DFT results

- tetragonal CoAl4Ni2Cu [P4mm, #99]: PBEsol+DMFT electronic heat capacity coefficient γ 14.840 mJ/(mol K²)
- Sr2PdO4 [I4/mmm]: r²SCAN energy above hull 50 meV/atom, cohesive energy 4.74 eV/atom, states at Fermi level 0.38 per eV per atom, unenhanced Sommerfeld coefficient 6.23 mJ/(mol K²), density 5.91 g/cm³
- monoclinic Ta2PtS7 [C2/m, #12]: r2SCAN+rVV10 energy above hull 37 meV/atom, cohesive energy 5.30 eV/atom, states at Fermi level 0.08 per eV per atom, unenhanced Sommerfeld coefficient 1.9 mJ/(mol K²), density 6.59 g/cm³, formation energy with spin-orbit coupling -0.857 eV/atom
- Ni5In3Sn2 [Cmcm]: r²SCAN energy above hull 39 meV/atom, cohesive energy 3.90 eV/atom, states at Fermi level 0.40 per eV per atom, unenhanced Sommerfeld coefficient 9.4 mJ/(mol K²), density 9.13 g/cm³, formation energy with spin-orbit coupling -0.201 eV/atom
- LiGe2N3 [Cmc21]: r²SCAN vibrational entropy (50 K) 2.4 J/(mol K), vibrational entropy (100 K) 14.4 J/(mol K), vibrational entropy (200 K) 49.8 J/(mol K), vibrational entropy (298 K) 84.0 J/(mol K), vibrational entropy (600 K) 167.4 J/(mol K), vibrational entropy (1000 K) 238.2 J/(mol K)
- cubic CrMnFeAs [F-43m, #216]: r²SCAN energy above hull 235 meV/atom, cohesive energy 3.57 eV/atom, states at Fermi level 0.28 per eV per atom, unenhanced Sommerfeld coefficient 2.68 mJ/(mol K²), density 7.76 g/cm³
- fergusonite LuTaO4 [C2/c, #15]: r²SCAN volume at 300 K 11.95 Å³/atom, density at 300 K 9.72 g/cm³, static bulk modulus 172 GPa, bulk modulus at 0 K 168 GPa, bulk modulus at 300 K 164 GPa, heat capacity at constant pressure at 300 K 115.2 J/(mol K) [measured: LuTaO4 (P2/c): volume = 11.92 Å³/atom (diffraction); LuTaO4 (phase not stated): density = 9.75 g/cm³]
- cubic ordered W0.625Mo0.375 [Im-3m, #229]: PBEsol+DMFT electronic heat capacity coefficient γ 1.264 mJ/(mol K²)
- tetragonal ordered RuGe0.2Si0.8 [P4/mmm, #123]: r²SCAN energy above hull 25 meV/atom, cohesive energy 5.96 eV/atom, states at Fermi level 0.14 per eV per atom, unenhanced Sommerfeld coefficient 0.66 mJ/(mol K²), density 9.09 g/cm³
- monoclinic CrNiIr [P2_1/m, #11]: r²SCAN energy above hull 70 meV/atom, cohesive energy 5.18 eV/atom, states at Fermi level 0.70 per eV per atom, unenhanced Sommerfeld coefficient 4.92 mJ/(mol K²), density 13.54 g/cm³, formation energy with spin-orbit coupling -0.101 eV/atom
- RaCuOsO5 [C2/c]: r2SCAN+U energy above hull 52 meV/atom, states at Fermi level 0.19 per eV per atom, unenhanced Sommerfeld coefficient 3.60 mJ/(mol K²), density 8.19 g/cm³, formation energy with spin-orbit coupling -1.613 eV/atom
- monoclinic V2RuGe [P2_1/m, #11]: r²SCAN energy above hull 84 meV/atom, cohesive energy 5.25 eV/atom, states at Fermi level 0.67 per eV per atom, unenhanced Sommerfeld coefficient 6.36 mJ/(mol K²), density 8.60 g/cm³
- orthorhombic FeCo6Al5 [Cmmm, #65]: r²SCAN isochoric heat capacity (50 K) 22 J/(mol K), isochoric heat capacity (100 K) 109 J/(mol K), isochoric heat capacity (200 K) 220 J/(mol K), isochoric heat capacity (298 K) 258 J/(mol K), isochoric heat capacity (600 K) 288 J/(mol K), isochoric heat capacity (1000 K) 295 J/(mol K)
- tetragonal Sc3Ru2Co [P4/mmm, #123]: PBEsol+DMFT electronic heat capacity coefficient γ 9.594 mJ/(mol K²)
- monoclinic Ti2V4Si3C3 [C2/c, #15]: r²SCAN energy above hull 56 meV/atom, cohesive energy 6.10 eV/atom, states at Fermi level 0.53 per eV per atom, unenhanced Sommerfeld coefficient 14.9 mJ/(mol K²), density 4.99 g/cm³
- tetragonal Sc3RuLi2 [P4/mmm, #123]: PBEsol+DMFT electronic heat capacity coefficient γ 17.304 mJ/(mol K²)